IrTaO5 [P2_1/c] | r²SCAN+rVV10 | volume: 11.2 Å³ per atom
FeAu5 [C2/m] | PET-OMat-S (machine-learned potential) | volume: 17.2 Å³ per atom
ThPdIn [P-62m] | r²SCAN | volume: 23.3 Å³ per atom
SrZn6 [Pnma] | r²SCAN | volume: 17.3 Å³ per atom
Mg2CdO3 [Immm] | r²SCAN+rVV10 | volume: 10.6 Å³ per atom
CuAl2-type Ta2Ni [I4/mcm] | PBEsol | volume: 15.2 Å³ per atom [experiment: volume 15.55 Å³/atom (diffraction)]
alpha-cristobalite GeO2 [P4_12_12], -1% biaxial strain in the (100) plane | PBEsol | volume: 14.6 Å³ per atom [experiment: unstrained GeO2 (P42/mnm): volume 9.20 Å³/atom (diffraction)]
RbMnHfF7 [Cmcm] | r²SCAN+U | volume: 15.1 Å³ per atom